formula; symmetry; case; theory; theoretical band gap [eV]; experiment
CdPb4S3Se2; I4/mmm; uniaxial strain ε = -2.4% along [001]; GW (G0W0 from r²SCAN); 0.94; -
Ge2NiRuSr; I-4m2; +1.6% (100) biaxial strain, out-of-plane dimension fixed; DFT (r2SCAN); 0.00; -
Au3La3Sb4; I-43d; -; GW (G0W0 from HSE06); 1.11; band gap = 0.15 eV (polycrystal, optical reflectivity)
B1 FK; -; -; GW (G0W0 from r²SCAN); 10.66; optical gap = 9.8 eV (lowest absorption peak)
Nb2FeRuSb2; Pm; -; DFT (r2SCAN); 0.53; -
InGa3N4; P63mc; -; hybrid DFT (HSE06); 2.33; InGa3N4 (alloy, P63mc): band gap = 2.55 eV (film, 105 nm, 295 K, optical transmission)
CN2Zn; R-3m; -; hybrid DFT (HSE06); 3.40; CN2Zn (I-42d): band gap = 4.32 eV (indirect gap)
Ba2N8Np3Sr; R3m; -; hybrid DFT (HSE06); 1.80; -
Cd3O5Si; P4/nmm; -; DD-RSH-CAM with spin-orbit coupling; 3.75; -
Br2IRb; R-3m; constrained to the KIBr2 lattice; hybrid DFT (HSE06); 2.92; -
CaMg2Sn2; P4/nmm; -; DFT (r2SCAN); 0.00; -
Na4P2Se6; C2/m; -; r²SCAN+rVV10; 2.16; -
Y2Ni2GeSi; P-6m2; -; DFT-LDA; 0.00; -
A15 HgTi3; Pm-3n; -; DFT (r2SCAN); 0.00; -
PdGaAl; R-3m; -; DFT (r2SCAN); 0.00; -
gamma-AlH3; -; -; hybrid DFT (HSE06); 4.38; AlH3 (R-3c): optical gap = 3.72 eV (powder, UV-vis diffuse reflectance absorption edge)
HfCuSi2; -; (100) film, about 7 Å thick, with Ni for the outermost Cu; hybrid DFT (HSE06); 0.00; -
Li2Se3Zr; C2/m; -; hybrid DFT (HSE06); 1.73; -
Be3S5SeZn3; P3m1; +1% biaxial strain parallel to (0001); hybrid DFT (HSE06); 3.18; -
MnFeCo4GaSi; P4/mmm; -; DFT (r2SCAN); 0.00; -
Th3Ni2B2C3; I4/mmm; -; DFT (r2SCAN); 0.00; -
Sr5Cr3O12F; P21; -; hybrid DFT (HSE06); 2.29; -
AuBi2Cs3K2; R-3m; -; SCAN; 0.68; -
HgS; P3m1; -; hybrid DFT (HSE06); 0.37; HgS (red HgS, P3121): band gap = 2.1 eV